Task: estimate the r²SCAN result for LaAl(BO3)2 in R-3, No. 148.
Answer: energy above the convex hull 10 meV/atom, cohesive energy per atom 6.84 eV atom⁻¹ and density 4.46 g/cm³

Task: estimate the r²SCAN+U result for NaPb2NpBr8 in P2/m, No. 10.
Answer: mean Bader atomic volume of sodium 10.2 Å3, mean Bader atomic volume of lead 25.8 Å3, mean Bader atomic volume of neptunium 22.4 Å3 and mean Bader atomic volume of bromine 42.4 Å3

Q: What does r²SCAN+rVV10 give for RbNa2SbCl6 in R3?
A: The energy above the convex hull is 42 meV/atom, the cohesive energy per atom is 3.12 eV atom⁻¹, the density is 2.74 g/cm³ and the formation enthalpy with spin-orbit coupling is -1.735 eV atom⁻¹.

Q: What does r²SCAN shifted to the HSE06 gap give for MgWO4 in P2/c?
A: The n∞ is 2.03, the ε_inf is 4.13, the 589 nm refractive index is 2.09, the long-wavelength birefringence is 0.076, the double refraction for 589 nm light is 0.081 and the V-number is 26.
In experiments on it, the refractive index is 1.988 (at 633 nm, least principal value, prism coupler).

Task: estimate the r²SCAN result for Li4Y5Tl4 in I4/m, No. 87.
Answer: EFG Vzz (Li) -0.09 ×10²¹ V/m², Li quadrupolar asymmetry parameter ηQ 0.84, magnitude of CQ(Li) 0.087 MHz, highest Li NQR frequency 0.048 MHz, EFG Vzz (Tl) 37.0 ×10²¹ V/m² and Tl quadrupolar asymmetry parameter ηQ 0.67

Task: estimate the r²SCAN result for Al3BO6 in Pnma, No. 62.
Answer: ΔEf -3.14 eV atom⁻¹

Task: estimate the HSE06 result for the Ca4Ta2O9(10-2) surface in P2_1/c, No. 14 (CaO-terminated, with 2 O beneath, from the bulk band edges).
Answer: surface electron affinity 0.77 eV

Task: estimate the r²SCAN result for the neutral Ag_Mg defect in MgAg5Zn2 in I4/mcm, No. 140 (supercell size: 32 atoms).
Answer: density of states within about 0.4 eV of the Fermi energy 0.262 states/eV per atom

Task: estimate the r²SCAN result for the Cu2ZnSiSe2S2(110) surface in C2, No. 5 (terminated by half a layer of Se, with Cu beneath, from the bulk band edges).
Answer: surface electron affinity 4.35 eV

Task: estimate the r²SCAN result for NbNiRh2 in P4/mmm.
Answer: interband contribution to ε2 at 0.5 eV 16, interband contribution to ε2 at 0.75 eV 29, interband contribution to ε2 at 1 eV 29, interband contribution to ε2 at 1.25 eV 38, interband contribution to ε2 at 1.5 eV 44 and interband contribution to ε2 at 2 eV 49

Q: What does r²SCAN give for the YBiO4(110) surface in C2/c, No. 15 (O-terminated, with Y beneath)?
A: The mean of the two principal surface stresses (tension positive) is 0.7 N/m.

Q: What does r²SCAN give for AcP3N6 in Ibam, No. 72?
A: The cell volume per atom is 14.5 Å3/atom.

Task: estimate the HSE06 result for CsY2CuSe4 in Cmcm, No. 63.
Answer: magnetic moment 0.00 Bohr magnetons per atom

Q: What does HSE06 give for orthorhombic dicalcium silicide?
A: The ε_inf is 12.2, the refraction index is 3.49, the Δn is 0.179, the reflectance in the transparent region below the gap is 0.307 and the electronic polarizability is 15.5 Å³ per formula unit.
Experimentally, Ca2Si (Pnma) has a refractive index of 3.53 (film, transmission and reflection spectra).

Q: What does r²SCAN+U give for the SrBiMnFeO6(11-20) surface in R3, No. 146 (O-terminated, with O and O beneath, from the bulk band edges)?
A: The valence band maximum below the vacuum level is 6.38 eV.

Q: What does HSE06 give for SrRhGe3 in I4mm, No. 107?
A: The density of states within about 0.2 eV of the Fermi energy is 0.280 states/eV per atom.